Computed values

Within r2SCAN, hexagonal SnFe3 (P63/mmc) ((10-10)-plane biaxial strain: -0.5%) is found to have an electronic DOS in a window of about ±0.2 eV centered on the Fermi energy of 0.533 states/eV per atom, a spin polarization near the Fermi level of -32.82 % and a highest spin moment of any atom of 2.778 μ_B. When unstrained SnFe3 (P63/mmc) is measured, the ordered moment is 2.27 μB (single crystal, for Fe, 2 K, SQUID saturation magnetisation per Fe).

Within r2SCAN + spin-orbit coupling, orthorhombic AgAsS (Pnma) (remark: The undoped crystal's own electrons and holes change the coefficient by 10 μV/K or more up to 10¹⁸ per cm³ at 300 K, up to 10¹⁹ at 600 K and up to 10²⁰ at 900 K, and the second set's often at heavier doping and lower temperature too. Those values, of which some even have their sign reversed, hang on the gap, and on giving electrons and holes the same relaxation time. r2SCAN usually makes a gap too narrow. HSE06 gives these bands a gap of 0.60 eV) is found to have an intrinsic a-axis conductivity per unit relaxation time (σ_a/τ) at T = 300 K of 0.062 ×10¹⁸ per Ω m s, an intrinsic a-axis conductivity per unit relaxation time (σ_a/τ) at T = 600 K of 0.49 ×10¹⁸ per Ω m s, an intrinsic a-axis conductivity per unit relaxation time (σ_a/τ) at T = 900 K of 1.4 ×10¹⁸ per Ω m s, a b-axis electrical conductivity per relaxation time σ/τ of the undoped material at 300 K of 0.57 ×10¹⁸ per Ω m s, a b-axis electrical conductivity per relaxation time σ/τ of the undoped material at 600 K of 4.2 ×10¹⁸ per Ω m s and a b-axis electrical conductivity per relaxation time σ/τ of the undoped material at 900 K of 10 ×10¹⁸ per Ω m s.

Within r2SCAN, monoclinic TiMg3SrN4 (Cm) (evaluated at temperature T = 300 K) is found to have a median free path of the heat carriers of 20 nm, a median group speed of heat-conducting phonon modes of 3.3 km/s and a median heat-carrier lifetime of 6.7 ps.

Within r2SCAN, rhombohedral Al3PtPd3Si (R3) is found to have a stiffness coefficient c15 of -8.4 GPa.